{"compound": "SrAgBi", "space_group": "I41md", "method": "DFT-PBEsol", "V/N [Å³ per atom]": 30, "measured": "SrAgBi (P63/mmc): volume 29.10 Å³/atom (diffraction)"}
{"compound": "HfMoSi2C4", "space_group": "P3m1", "method": "MACE-MPA-0 (machine-learned potential)", "remark": "doubtful: it relaxed to a cell whose proportions differ from the given one's by over 8%", "V/N [Å³ per atom]": 12}
{"compound": "Co2InGe", "space_group": "Fm-3m", "method": "DFT-r2SCAN", "V/N [Å³ per atom]": 14}
{"compound": "La4Hf", "space_group": "R-3m", "system": "at 2 GPa", "method": "HISS", "V/N [Å³ per atom]": 33}
{"compound": "SiGe", "space_group": "P-6m2", "method": "MACE-MPA-0 (machine-learned potential)", "V/N [Å³ per atom]": 22}
{"compound": "La3Au3Bi4", "space_group": "I-43d", "method": "r2SCAN+rVV10", "V/N [Å³ per atom]": 28}
{"compound": "Y2ZnGe", "space_group": "P21/m", "method": "DFT-r2SCAN", "V/N [Å³ per atom]": 23}
{"compound": "Ge2Se3", "space_group": "P21/c", "method": "r2SCAN+rVV10", "V/N [Å³ per atom]": 26}
{"compound": "Ba4AuZn", "space_group": "P4/mmm", "method": "DFT-PBEsol", "V/N [Å³ per atom]": 39}
{"compound": "CrH3", "space_group": "Pm-3m", "method": "DFT-PBEsol", "V/N [Å³ per atom]": 5}
{"compound": "La2Pt15Au2", "space_group": "R-3m", "method": "DFT-r2SCAN", "V/N [Å³ per atom]": 18}
{"compound": "LuVO3 perovskite", "method": "r2SCAN+U", "V/N [Å³ per atom]": 11}
{"compound": "TaCo3Al2", "space_group": "P4/mmm", "method": "DFT-PBEsol", "V/N [Å³ per atom]": 12}
{"compound": "Ni4AuGa3", "space_group": "Cmmm", "method": "DFT-r2SCAN", "V/N [Å³ per atom]": 12}
{"compound": "PbHg4S5", "space_group": "I4/mmm", "method": "DFT-PBEsol", "V/N [Å³ per atom]": 21}
{"compound": "Rb3Br2Cl", "space_group": "Cmcm", "method": "DFT-r2SCAN", "V/N [Å³ per atom]": 40}